Computed values

Within r²SCAN, Ga4Al4P3As5 (Pm) is found to have a calculated widest gap near the Fermi level of 1.484 eV and a calculated gap between filled and empty levels of 1.484 eV.

Hf2ZrTiO8 (Pmm2) was studied in r²SCAN, where its calculated widest gap near the Fermi level equals 3.782 eV and its calculated gap between filled and empty levels equals 3.782 eV.

Within PBE0@PBE, La substituting for Y in YSb (F-43m) (1 in 16) is found to have a calculated widest gap near the Fermi level of 2.785 eV and a calculated gap between filled and empty levels of 2.785 eV.

A neutral Al-on-Ga antisite (next to 3 As and 1 Sb) in Ga2Al3As3Sb2 (P1) (30-atom cell) was studied in r2SCAN0, where its calculated widest gap near the Fermi level equals 2.133 eV and its calculated gap between filled and empty levels equals 2.133 eV.

Cd_Ga (site 4 of 4) in ordered GaSe0.5S0.5 (P3m1) (1/16 substitution) was studied in HSE06, where its calculated widest gap near the Fermi level equals 1.403 eV and its calculated gap between filled and empty levels equals 0.000 eV.

Ga2Al2P3As (R3m) was studied in GGA-PBEsol, where its calculated widest gap near the Fermi level equals 1.272 eV and its calculated gap between filled and empty levels equals 1.272 eV.

Ti_Pb⁰ in Pb2HfTiO6 (Pmm2) (supercell of 30 atoms) was studied in HSE06, where its calculated widest gap near the Fermi level equals 1.464 eV, its calculated gap between filled and empty levels equals 1.358 eV, its net spin moment of the cell equals 2 μB and its largest spin moment on one atom equals 1.072 μB.

GeSiO4 (P-421m) was studied in HSE06@PBE, where its calculated widest gap near the Fermi level equals 4.963 eV and its calculated gap between filled and empty levels equals 4.963 eV.

Within r2SCANh, V_Se⁰ in Na2Li2TeSe (R3m) (supercell of 24 atoms) (remark: doubtful) is found to have a calculated widest gap near the Fermi level of 1.304 eV.

Experiment gives Mg0.5Zn0.5O (alloy) a band gap of 4.5 eV (film, metastable solid solution). Within r²SCAN, Au_Zn (site 2 of 2) in ordered Mg0.5Zn0.5O (C2/m) (1/6 substitution) is found to have a calculated widest gap near the Fermi level of 0.513 eV and a calculated gap between filled and empty levels of 0.513 eV.

Within PBEsol+D3, a neutral Te vacancy (next to 1 Cd, 2 Mg and 1 Zn) in Mg2Cd2ZnTe5 (Cm) (30-atom cell) is found to have a calculated widest gap near the Fermi level of 1.668 eV and a calculated gap between filled and empty levels of 1.668 eV.

ordered GaTe0.25Se0.75 (P3m1) was studied in r2SCAN+D3(BJ), where its calculated widest gap near the Fermi level equals 0.858 eV and its calculated gap between filled and empty levels equals 0.858 eV.

As_Te in K4SnTe4 (P-43m) (with 25% arsenic) was studied in LAK (remark: doubtful), where its calculated widest gap near the Fermi level equals 0.495 eV.

Y_Lu in LuScB2S6 (R-3) (1/4 substitution) was studied in HSE03, where its calculated widest gap near the Fermi level equals 2.458 eV and its calculated gap between filled and empty levels equals 2.458 eV.

La_Sr in tetragonal strontium carbide (I4/mmm) (1/8 substitution) was studied in rVV10 (remark: doubtful: the moment doesn't fit the electron count, so bands are partly filled on this k-mesh), where its calculated widest gap near the Fermi level equals 1.305 eV and its calculated gap between filled and empty levels equals 0.000 eV.

Within r²SCAN, InAl2Sb3 (Cm) is found to have a calculated widest gap near the Fermi level of 1.266 eV and a calculated gap between filled and empty levels of 1.266 eV.

As measured, undoped PbS0.5Se0.5 (alloy, Fm-3m) has a band gap of 0.33 eV (300 K). Within HSE06, V_Se⁰ in ordered PbS0.5Se0.5 (R-3m) (supercell of 28 atoms) is found to have a calculated widest gap near the Fermi level of 0.626 eV and a calculated gap between filled and empty levels of 0.626 eV.

TiSiC2 (P3m1) was studied in r²SCAN, where its calculated widest gap near the Fermi level equals 0.965 eV and its calculated gap between filled and empty levels equals 0.965 eV.

ScInO3 (R3c) was studied in HSEsol, where its calculated widest gap near the Fermi level equals 4.337 eV and its calculated gap between filled and empty levels equals 4.337 eV.

Within r²SCAN, V_P⁰ (next to 4 Ga) in AlGa2P3 (I-4m2) (supercell of 30 atoms) is found to have a calculated widest gap near the Fermi level of 1.184 eV and a calculated gap between filled and empty levels of 0.000 eV.

When MgTe (P63mc) is measured, the band gap is 3.49 eV (β, wurtzite, direct). Within PBE0, wurtzite magnesium telluride is found to have a calculated widest gap near the Fermi level of 4.030 eV and a calculated gap between filled and empty levels of 4.030 eV.

Zr2TiGeO8 (Cm) was studied in GGA-PBEsol, where its calculated widest gap near the Fermi level equals 2.961 eV and its calculated gap between filled and empty levels equals 2.961 eV.

Within LDA, a neutral Cu interstitial in Zr3Si3N8 (R3) (28-atom cell) is found to have a calculated widest gap near the Fermi level of 2.227 eV and a calculated gap between filled and empty levels of 0.000 eV.

CdZn7S8 (P3m1) was studied in HSE06@PBE, where its calculated widest gap near the Fermi level equals 2.668 eV and its calculated gap between filled and empty levels equals 2.668 eV.